compound, symmetry, system, functional, remark, result, observed
Mg1 Mn1 S4 Zn2, No. 121, -, r2SCAN, -, energy above hull 30 meV/atom; cohesive energy 3.62 eV/atom; density 3.36 g/cm³, -
AlIn3P4, P-43m, -, PBE0, -, calculated band gap 2.71 eV, "AlIn3P4 (alloy, P63mc): band gap 2.05 eV (nanostructure, 300 K, cathodoluminescence)"
Ga2PAs, Pmn21, -, r2SCAN, without LO-TO splitting, top optical phonon 371 cm⁻¹, -
zinc-blende InP, -, P-P pair (PIn–PIn), HSE06, -, net spin moment (charge +2) 0 μB; net spin moment (charge 0) 0 μB; net spin moment (charge -2) 0 μB, -
AgCoO2, P63/mmc, -, r2SCAN with HSE06 band edges, -, p type limit above valence band -0.61 eV; n type limit below conduction band 0.41 eV, -
Al2 O8 Sr3 Ti1, No. 164, -, HSE06, -, calculated band gap 4.03 eV, -
Br10 Ir1 Y6, No. 2, -, r2SCAN+rVV10, -, net spin moment (with spin-orbit coupling) 0.94 μB per formula unit, -
Cu2HgSnS4, I-42m, at 300 K, r2SCAN, -, cubic forces at classical thermal displacements percent of harmonic 24; four phonon percent of heat carrying phonons scattering 36; tunnelling percent of conductivity 7, -
Cr2 Hg1 O4, No. 227, (210) facet, r2SCAN, -, surface energy 1.44 J/m², -
Ac1 Np1 O6 Rb2, No. 225, -, HSE06, -, calculated band gap 3.01 eV, -
TiZr2Zn3, P4/mmm, -, HSE06, -, lowest optical phonon at the zone centre (negative if imaginary) 104.4 cm⁻¹, -
Ca2 Mo1 O5, No. 5, temp. 600 K, r2SCAN, -, frequency below which heat is carried (50%) 64 cm-1; frequency below which heat is carried (90%) 426 cm-1, -
Na3As-type Li3P, -, -, r2SCAN, -, shear modulus 36 GPa; Young's modulus 84 GPa, -
Fe1 Te2, No. 62, "double counting: fixed, bands: r2scan, kelvin: 600", r2SCAN+DMFT at 600 K with a fixed double counting, -, "magnetic ions' share of the states at the poorer edge of the gap by DMFT, taken as 0 if there is no gap or a wide band sets it 0.00 %", -
CeBiHf6Si8O32, Cm, -, HSE06, -, calculated band gap 0.99 eV, -
Al2 Ba2 Ge2 P1, No. 12, -, r2SCAN, -, nearest neighbours (Al–P) 2.36 Å; nearest neighbours (Al–Ge) 2.59 Å; nearest neighbours (Ba–P) 3.12 Å, -
Al8 Co1 Pt2 Ru5, No. 139, "biaxial ε_∥ = -2%, (100) plane", r2SCAN, -, volume 12.9 Å³ per atom, -
Al1 H5 K2, No. 123, -, r2SCAN, -, energy of formation -0.32 eV per atom, -
delafossite InCuO2, No. 166, -, PBEsol, -, volume 13.6 Å³ per atom, volume 13.60 Å³/atom (diffraction)
LaMoGa, Pmmn, -, r2SCAN, the magnetic order is undecided, net moment 0.03 μB per atom, -
Sb2 Zn3, No. 113, -, r2SCAN, -, absorption of a small sphere in water (400 to 700 nm) 6.8 μm²/μm³; absorption of a small sphere in water (700 to 1350 nm) 1.7 μm²/μm³, -
SrMg2Sn2, P4/nmm, -, r2SCAN, -, reflectance (450 nm) 49 %; reflectance (550 nm) 55 %; reflectance (633 nm) 47 %; reflectance (650 nm) 46 %, -
Nb2 O7 Sn2, No. 12, -, r2SCAN, -, highest mode slope -2.3 cm-1/GPa; highest mode Gruneisen parameter -0.15; bulk modulus 57 GPa, -
C7H9ClN4O4S, No. 2, -, r2SCAN+rVV10, -, elastic constant (C44) 11.7 GPa; elastic constant (C55) 8.0 GPa; elastic constant (C66) 5.3 GPa; elastic constant (C14) -1.9 GPa; elastic constant (C15) 1.2 GPa; elastic constant (C16) 0.1 GPa, -
BaMg2As2O8, R-3, at 1.5 GPa, PBEsol, -, lowest optical phonon at the zone centre (negative if imaginary) 83.51 cm⁻¹; mean electronic relative permittivity 3.293; long-wavelength refractive index (mean over directions) 1.815; birefringence (extraordinary less ordinary index) -0.024, -
Al1 O3 Ti1, No. 2, -, r2SCAN+U, -, density 4.23 g/cm³; energy above competing phases 33 meV/atom, -
arsenopyrite-type RuSbS, -, "As substitutional on S (AsS), growth conditions most conducive to defect formation", r2SCAN with HSE06 band edges, -, formation energy with Fermi level in mid gap 0.12 eV, -
FeTe3O7Cl, P21/c, -, r2SCAN+U+rVV10, -, energy above hull 10 meV/atom; density 4.87 g/cm³; formation energy with spin-orbit coupling -1.223 eV/atom, -
Ca4TiN4, P-1, "O on N's site, site 2i at 0.12 0.17 0.57, in the growth that favours it most", r2SCAN with HSE06 band edges, -, formation energy with Fermi level at valence band top (charge +1) -1.46 eV; formation energy with Fermi level at valence band top (charge 0) 0.78 eV; formation energy with Fermi level at valence band top (charge -1) 3.83 eV, -
CuAgSe4O10, P-1, -, PBEsol+SOC, -, largest spin moment on one atom 0.001 μB, -
Cd1 Mg1 S2, No. 141, temp. 300 K, r2SCAN, -, cubic forces at classical thermal displacements percent of harmonic 21; four phonon percent of heat carrying phonons scattering 15; tunnelling percent of conductivity 13, -
amorphous Zn20Sn20O60, -, "Ga substitutional on Zn (GaZn), site average, E_F = 0 at the valence band edge, reference phases: Ga (α), Zn (hcp)", r2SCAN, the same calculation in HSE06 failed its lab check; a learned potential made the glass; only 1 of 6 sites gave a value, formation energy (charge -1) 1.61 eV, -